{"compound": "LaNiAgGe2", "space_group": "I-4m2", "method": "r2SCAN meta-GGA", "Ag 4d electron count per atom (filled states)": 9.7, "barycentre of the filled part of the Ag 4d band referenced to the Fermi energy [eV]": -5.66, "Ge 4s electron count per atom (filled states)": 1.4, "barycentre of the filled part of the Ge 4s band referenced to the Fermi energy [eV]": -8.92, "Ge 4p electron count per atom (filled states)": 3.0, "barycentre of the filled part of the Ge 4p band referenced to the Fermi energy [eV]": -3.05}
{"compound": "GaI", "space_group": "I4/mmm", "method": "r2SCAN+rVV10", "magnitude of the I quadrupole coupling constant [MHz]": 47.8, "position of the highest-frequency peak in the iodine NQR spectrum [MHz]": 14.3}
{"compound": "LiPaBr6", "space_group": "C2", "method": "HSE06 hybrid DFT", "calculated band-gap energy [eV]": 3.28}
{"compound": "BaPdPuS3", "space_group": "P2_1/m", "method": "r2SCAN shifted to the HSE06 gap", "calculated absorption onset relative to the band gap [eV]": 0.23, "optical absorption edge at 10 μm⁻¹ (direct transitions only) [eV]": 1.16}
{"compound": "Sc4GeTe3", "space_group": "Cmmm", "method": "r2SCAN meta-GGA", "remark": "metallic, and in good metals electrons carry most of the heat", "electronic thermal conductivity LσT at 300 K (Wiedemann–Franz) [W/m·K]": 21, "B/G": 1.62, "longitudinal wave speed c_L [km/s]": 4.83, "transverse wave speed c_T [km/s]": 2.81, "mean sound speed [km/s]": 3.12, "Θ_D [K]": 320, "κ_ph,min [W/m·K]": 0.69}
{"compound": "MnCoB", "space_group": "Pnma", "method": "r2SCAN with spin–orbit coupling", "spin magnetization μ₀M [T]": 1.85}
{"compound": "MoAl", "space_group": "P4/mmm", "method": "SevenNet-0 (machine-learned potential)", "average volume per atom [Å³/atom]": 15.4}
{"compound": "La3NiAlS7", "space_group": "P6_3", "method": "r2SCAN meta-GGA", "c_V(298 K) [J/(g K)]": 0.375}
{"compound": "V6Mo3Mn", "space_group": "P2_1/m", "method": "r2SCAN meta-GGA", "vanadium 3d density of states at the Fermi energy per eV per vanadium atom": 0.82, "molybdenum 4d density of states at the Fermi energy per eV per molybdenum atom": 0.44, "manganese 3d density of states at the Fermi energy per eV per manganese atom": 0.51}
{"compound": "Li2MgPaTe4", "space_group": "P2/m", "method": "r2SCAN+rVV10", "magnetic moment [μ_B/atom]": 0.00}
{"compound": "Mg2HfIr2Cu", "space_group": "P4/mmm", "method": "r2SCAN meta-GGA", "electrical resistivity of a square nanowire 8 nm wide at 300 K (r2SCAN) [μΩ-cm]": 12.8}
{"compound": "Ti2AlN deposited on 6H-SiC(000-1)", "method": "r2SCAN with HSE06 band edges", "remark": "this method failed its lab check", "electron injection barrier [eV]": -0.03, "hole injection barrier [eV]": 2.94}
{"compound": "V6FeRh", "space_group": "Cmmm", "method": "r2SCAN meta-GGA", "absorption cross section per particle volume (C_abs/V) for a small sphere immersed in water, 400 to 700 nm [μm²/μm³]": 10, "absorption cross section per particle volume (C_abs/V) for a small sphere immersed in water, 700 to 1350 nm [μm²/μm³]": 2.9}
{"compound": "Na4BiNp3S8", "space_group": "R-3m", "method": "r2SCAN meta-GGA", "calculated band-gap energy [eV]": 0.85}
{"compound": "Ti3RhIr2Ga3", "space_group": "P-62m", "method": "r2SCAN meta-GGA", "formation enthalpy [eV per atom]": -0.87}
{"compound": "Co7Rh", "space_group": "P-6m2", "method": "r2SCAN with spin–orbit coupling", "spin magnetization μ₀M [T]": 1.77}
{"compound": "SmNi4Si", "space_group": "Cmmm", "method": "r2SCAN meta-GGA", "unscreened Drude ħω_p [eV]": 4.33, "minimum unscreened plasma energy over polarizations [eV]": 3.75, "energy of the lowest plasmon mode [eV]": 16.20, "localised surface plasmon Q factor (−ε_1/ε_2) for 633 nm light": 0.46, "solar-weighted absorptance of an optically thick sample [%]": 34, "luminous transmittance T_lum for a 10 nm thin film [%]": 28}
{"compound": "V2Sn", "space_group": "I4/mmm", "system": "(100) surface, 8.1 Å film", "method": "mBEEF", "DOS within ~0.2 eV of E_F [states/eV per atom]": 0.865}
{"compound": "HgIn2Se4", "space_group": "I-4", "experimental value": "band gap = 1.58 eV (experimental column of Table 2)", "method": "HSE06, corrected for spin-orbit coupling", "calculated band-gap energy [eV]": 1.35}
{"compound": "Ca3La3Pt4", "space_group": "Amm2", "method": "r2SCAN meta-GGA", "average QTAIM charge of Ca [e]": 1.17, "average QTAIM charge of La [e]": 1.38, "average QTAIM charge of Pt [e]": -1.85}
{"compound": "WMo3Te2Se6", "space_group": "P3m1", "method": "r2SCAN with spin–orbit coupling", "remark": "The undoped crystal's own electrons and holes change the coefficient by 10 μV/K or more up to 10¹⁸ per cm³ at 600 K and up to 10²⁰ at 900 K, and the second set's often at heavier doping and lower temperature too. Those values, of which some even have their sign reversed, hang on the gap, and on giving electrons and holes the same relaxation time. r2SCAN usually makes a gap too narrow. HSE06 gives these bands a gap of 0.83 eV", "σ_a/τ (undoped, 300 K) [×10¹⁸ per Ω m s]": 7.5e-05, "σ_a/τ (undoped, 600 K) [×10¹⁸ per Ω m s]": 0.051, "σ_a/τ (undoped, 900 K) [×10¹⁸ per Ω m s]": 0.53}
{"compound": "RuAsSe", "space_group": "P21", "system": "Se vacancy, site 2a at 0.35 0.88 0.88", "method": "r2SCAN with HSE06 band edges", "remark": "further charges may be stable", "unpaired electron count at charge 0": 0.00, "unpaired electron count at charge -1": 1, "unpaired electron count at charge -2": 2}
{"compound": "BiP3O9", "space_group": "P2_1/c", "method": "r2SCAN meta-GGA", "E above hull [meV per atom]": 0.0, "cohesive energy E_c [eV per atom]": 5.09, "ρ_calc [g cm⁻³]": 4.31, "DFT+SOC formation energy [eV per atom]": -2.119}
{"compound": "Cr2GaN", "space_group": "P63/mmc", "method": "r2SCAN meta-GGA", "interband ε_2 at 0.5 eV": 17, "interband ε_2 at 0.75 eV": 27, "interband ε_2 at 1 eV": 26, "interband ε_2 at 1.25 eV": 20, "interband ε_2 at 1.5 eV": 25, "interband ε_2 at 2 eV": 20}